First-principles data

With r²SCAN+D3(BJ), we obtain for ZnHg2CdTeS3 (space group Amm2) (+2.25% [010]/[001] shear strain) an energy relative to the unstrained structure of 1.122 meV atom⁻¹ and a shearing stress of 0.616 GPa.

When MnS2O4As2F12 (Fdd2) is measured, the volume is 14.80 Å³/atom (diffraction). Calculations on MnS2O4As2F12 (space group Fdd2) with r²SCAN+U yield a mean atomic volume of 14.7 Å^3/atom.

Calculations on ThCuNaS3 (space group Cmcm) with r²SCAN shifted to the HSE06 gap yield a direct optical absorption onset E_onset at 1 μm⁻¹ of 3.17 eV, a calculated blueshift of the absorption onset from the bandgap of 0.34 eV, a direct optical absorption onset E_onset at 10 μm⁻¹ of 3.76 eV, a linear absorption coefficient (direct transitions, 589 nm) of 0.00 per μm and an ideal solar cell efficiency for a 0.5 μm thick absorber with direct absorption only of 3.0 %.

Calculations on AgCoAs (space group P2_1/m) with r²SCAN+rVV10 (remark: the magnetic order is undecided) yield a maximum on-site magnetic moment of 0.41 Bohr magnetons, a net magnetization of 0.06 T, a magnitude of the spin polarisation P at the Fermi energy of 26 % and an energy change from FM to the most stable non-FM ordering of 0.0 meV per magnetic atom.

Calculations on the interface of Ge with InxAl1−xP (x = 0.25), coherently strained to (110)-oriented Ge with HSE06 + spin-orbit coupling yield a VBM of Ge relative to In0.25Al0.75P of 1.49 eV, a calculated E_g(Ge) of 0.716 eV and a calculated E_g(In0.25Al0.75P) of 2.15 eV.

Calculations on AuNiV2 (space group P4/mmm) with r2SCAN yield a CIELAB lightness L* of 80, an a* of 1, a b* value of -1 and a CIELAB chroma C* of 1.

Calculations on a (201)-oriented InPd2Ho2 surface (space group P4/mbm) (terminated by Pd over Ho) with r2SCAN yield a work function of 3.62 eV.

With r2SCAN, we obtain for CuSr2O2Br (space group R-3m) an electric field gradient V_zz at Sr of 10.3 ×10²¹ V/m², an EFG asymmetry parameter η at the Sr site of 0.00, a magnitude of C_Q(Sr) of 75.7 MHz, a Sr NQR frequency ν_NQR (highest line) of 12.6 MHz, an electric field gradient V_zz at Cu of -10.1 ×10²¹ V/m² and an EFG asymmetry parameter η at the Cu site of 0.00.

With r²SCAN+U, we obtain for Np2TlCl7 (space group C2/m) a Np-projected spin moment magnitude from a calculation with spin-orbit coupling of 3.57 Bohr magnetons and a total spin magnetic moment with spin-orbit coupling of 7.76 μB per formula unit.

With r2SCAN, we obtain for V2HfBaO8 (space group P-3m1) a shortest V–O bond length of 1.64 Å, a shortest Hf–O bond length of 2.06 Å and a shortest Ba–O bond length of 2.84 Å.

Experiment gives Sn2P2Se6 (phase not stated) a density of 5.11 g/cm³ (monoclinic). Calculations on tin selenohypodiphosphate (space group Pc) with r²SCAN+rVV10 yield a density of 4.90 g/cm³, a signed distance to the hull of all other phases (positive above) of 10 meV atom⁻¹ and an E_coh per atom of 3.32 eV atom⁻¹.

As measured, Re (P63/mmc) has a work function of 4.85 eV (Richardson value, A = 66 A/cm2/K2, thermionic emission). Calculations on the (111) surface of Re (space group Fm-3m) with r2SCAN yield a work function of 5.17 eV.

With r²SCAN with HSE06 band edges, we obtain for a phosphorus monovacancy in ZnSiAsP (space group Cc) a PL band width W(300 K) for hole capture by the -1 state of 0.22 eV.

With r2SCAN, we obtain for Ti4BiSb (space group I4mm) a formation energy of -0.38 eV atom⁻¹.

Calculations on Zn5Au5Sr2 (space group Cmmm) with r2SCAN yield a net spin moment of 0.00 μB/atom.

Calculations on the 99Ru Mössbauer spectrum of Y2NbRuSi2 (space group P-4m2) with r2SCAN yield a δ_IS (Ru, rel. to Ru metal) of -0.25 mm/s, a Ru quadrupole coupling constant of 0.39 mm/s, an electric field gradient V_zz at Ru of 5.06 ×10²¹ V/m² and an EFG asymmetry parameter η at the Ru site of 0.00.